Calculated properties

| formula | space group | system | experiment | functional | remark | result |
|---|---|---|---|---|---|---|
| InZnY | Imm2 | - | - | r2SCAN | - | field gradient Vzz (Zn) 2.17 ×10²¹ V/m²; field gradient's asymmetry (Zn) 0.28; quadrupole coupling size (Zn) 6.41 MHz; highest NQR line (Zn) 1.89 MHz; field gradient Vzz (In) 11.1 ×10²¹ V/m²; field gradient's asymmetry (In) 0.09 |
| Ni$_{2}$HfAs | P6$_{3}$/mmc | - | - | r2SCAN | - | quadrupole coupling size (Ni) 13.2 MHz; highest NQR line (Ni) 6.58 MHz; field gradient Vzz (As) -1.48 ×10²¹ V/m²; field gradient's asymmetry (As) 0.00; quadrupole coupling size (As) 11.1 MHz; highest NQR line (As) 5.57 MHz |
| BaSn2O3 | Pnn2 | - | - | r2SCAN | - | electron density of states mass 0.60 m_e; effective density of conduction states at 300 K 1.2e+19 per cm³; distance to the next conduction band 0.40 eV; hole mass 0.79 m_e; hole density of states mass 1.1 m_e; effective density of valence states at 300 K 3e+19 per cm³ |
| Au$_{2}$Cu | I4/mmm | - | - | r2SCAN | - | colour CIELAB (L*) 82; colour CIELAB (a*) 3; colour CIELAB (b*) 11; colour CIELAB (C*) 11 |
| double perovskite OsNiBa$_{2}$O$_{6}$ | - | - | - | r2SCAN+U | - | field gradient Vzz (Ba) 0.00 ×10²¹ V/m²; field gradient Vzz (Ni) 0.00 ×10²¹ V/m²; field gradient Vzz (Os) 0.00 ×10²¹ V/m²; field gradient Vzz (O) 7.49 ×10²¹ V/m²; field gradient's asymmetry (O) 0.00; quadrupole coupling size (O) 4.64 MHz |
| Ca$_{5}$SrPo$_{6}$ | C2/m | - | - | r2SCAN+rVV10 | - | energy above hull 5 meV/atom; cohesive energy 3.96 eV/atom; density 6.07 g/cm³; formation energy with spin-orbit coupling -1.537 eV/atom |
| Li2GaAlSe4 | I-4 | - | - | r2SCAN | - | distance to the next valence band 0.13 eV |
| YMnCo4 | F-43m | - | - | OFR2 | - | density of states within about 0.2 eV of the Fermi level 1.043 states/eV per atom; spin polarisation near the Fermi level -78.19 %; largest spin moment on one atom 3.758 μB |
| CrAlBiO$_{6}$ | P4$_{2}$nm | calculated at 600 K | - | r2SCAN | - | lattice thermal conductivity 4.5 W/(m K); isotopically pure lattice thermal conductivity 4.5 W/(m K); lattice thermal conductivity in 100 nm grains 3.5 W/(m K); lattice thermal diffusivity 1.2 mm²/s; isochoric heat capacity 3.59 MJ/(m³ K); heat capacity weighted anharmonic linewidth percent of frequency 3.4 |
| SnSr$_{4}$NaSe$_{4}$ | I-4 | - | - | r2SCAN | - | calculated band gap 1.50 eV |
| Co$_{12}$Y$_{2}$P$_{7}$ | P-6 | - | saturation moment per atom = 0.1762 μB (powder, 1.4 K, pulsed-field magnetisation up to 56 T) | r2SCAN | - | magnetisation 0.43 T; spin polarisation at Fermi level 76 % |
| Ga$_{2}$Si$_{2}$O$_{7}$ | P2$_{1}$/c | - | - | r2SCAN | - | electronic permittivity 3.03; ionic permittivity 5.09; refractive index 1.74; birefringence 0.033; reflectance below the gap 0.073; electronic polarisability 11.6 Å³ per formula unit |
| InZnAgTe$_{3}$ | Cm | holes | - | r2SCAN + SOC | The undoped crystal's own electrons and holes change the coefficient by 10 μV/K or more up to 10¹⁸ per cm³ at 600 K and up to 10¹⁹ at 900 K, and the second set's often at heavier doping and lower temperature too. Those values hang on the gap, and on giving electrons and holes the same relaxation time. r2SCAN usually makes a gap too narrow. HSE06 gives these bands a gap of 0.87 eV | highest power factor over relaxation time (with a coefficient of at least 100 microvolt per K, 300 K) 6.8 ×10¹⁰ W/(m K² s) |
| rubidium potassium thallium iodide (Rb3KTl2I6) | #12 | - | - | r2SCAN+rVV10 | - | field gradient Vzz (K) 0.24 ×10²¹ V/m²; field gradient's asymmetry (K) 0.13; quadrupole coupling size (K) 0.343 MHz; highest NQR line (K) 0.172 MHz; field gradient Vzz (Tl) 1.04 ×10²¹ V/m²; field gradient's asymmetry (Tl) 0.10 |
| C$_{12}$H$_{23}$Al$_{2}$NO | P-1 | - | - | r2SCAN+rVV10 | - | hole mass (at 18° from a) 4.3 m_e; hole mass (at 20° from the normal to the ac plane) 14 m_e |
| CaRbCsF$_{4}$ | I4mm | - | - | r2SCAN | - | lowest optical phonon at the zone centre (negative if imaginary) 51.10 cm⁻¹; mean electronic relative permittivity 2.134; long-wavelength refractive index (mean over directions) 1.461; birefringence (extraordinary less ordinary index) 0.004 |
| SnTi$_{3}$ | Pm-3m | - | - | r2SCAN | - | volume 18.4 Å³ per atom |
| SrLi$_{2}$SiS$_{4}$ | I-42m | - | density = 2.661 g/cm³ (tetragonal, X-ray density) | r2SCAN | - | energy above hull 0.0 meV/atom; cohesive energy 4.26 eV/atom; density 2.61 g/cm³ |
| C15 LaOs2 | Fd-3m | (331) surface | - | r2SCAN | - | surface energy 1.62 J/m² |
| Hf$_{3}$TeBr$_{7}$ | Cm | - | - | r2SCAN+rVV10 | - | field gradient Vzz (Te) 6.10 ×10²¹ V/m²; field gradient's asymmetry (Te) 0.05 |
| CaF$_{2}$ (110)/Rh (111) interface | - | - | - | r2SCAN+rVV10 | this method failed a lab check: a work of adhesion's change between two substrates | work of separation 0.620 J/m²; work of adhesion (at most twice the metal's surface energy) 0.619 J/m²; contact angle 140 degrees |
| SrGeF | R-3m | calculated at 600 K | - | r2SCAN | - | lattice thermal conductivity 3.2 W/(m K); isotopically pure lattice thermal conductivity 3.3 W/(m K); lattice thermal conductivity in 100 nm grains 2.6 W/(m K); lattice thermal diffusivity 1.7 mm²/s; isochoric heat capacity 1.95 MJ/(m³ K); heat capacity weighted anharmonic linewidth percent of frequency 5.0 |
| InCu$_{4}$Mg | F-43m | - | - | r2SCAN | - | vibrational free energy (50 K) 29 meV/atom; vibrational free energy (100 K) 25 meV/atom; vibrational free energy (200 K) 5 meV/atom; vibrational free energy (298 K) -26 meV/atom; vibrational free energy (600 K) -164 meV/atom; vibrational free energy (1000 K) -407 meV/atom |
| V$_{2}$ZrO$_{6}$ | Cm | - | - | r2SCAN+U | - | bulk modulus 165 GPa |
| Pt$_{3}$NiY$_{4}$ | Pmm2 | - | - | r2SCAN | - | volume 21.7 Å³ per atom |
| MoAs | Cmcm | in the unit cell of NbAs | - | r2SCAN+SOC | - | density of states within about 0.4 eV of the Fermi level 0.746 states/eV per atom |
| BeCd$_{3}$Se$_{4}$ | P-43m | - | - | r2SCAN | - | bulk modulus 57 GPa |
| film of YPtSb (110) on MnF$_{2}$ (100) | - | - | - | r2SCAN+rVV10 with HSE06 band edges | - | valence offset (film less substrate) 2.64 eV; conduction offset (film less substrate) -1.54 eV |
| θ-Al$_{2}$O$_{3}$ | C2/m | vacancy-assisted diffusion of substitutional Zr on Al sites, charge state -2 | - | r2SCAN | - | migration barrier (along [0 1 0]) 2.60 eV; upper bound on the migration barrier (within the (1 0 0) plane) 2.96 eV; upper bound on the migration barrier (in all three dimensions) 3.82 eV |
| CuBiGdO$_{4}$ | I4mm | - | - | r2SCAN+rVV10 | - | electron density of states mass 2.3 m_e; effective density of conduction states at 300 K 8.9e+19 per cm³; distance to the next conduction band of its spin 3.01 eV; hole mass 0.54 m_e; hole density of states mass 2.7 m_e; effective density of valence states at 300 K 1.1e+20 per cm³ |
| ordered Hg$_{0.5}$Cd$_{0.5}$O | C2/m | La-for-Hg substitution ($\mathrm{La_{Hg}}$), chemical potentials set by the host's decomposition products | - | r2SCAN with HSE06 band edges | further charges may be stable; The perfect crystal gains by a distortion that a defect or a carrier set off in the larger supercell, so it is probably unstable at 0 K, and these numbers are for the undistorted form | formation energy with Fermi level at valence band top (charge 0) 3.24 eV |
| ZnY$_{3}$N | Cmcm | - | - | r2SCAN | - | volume 21.4 Å³ per atom |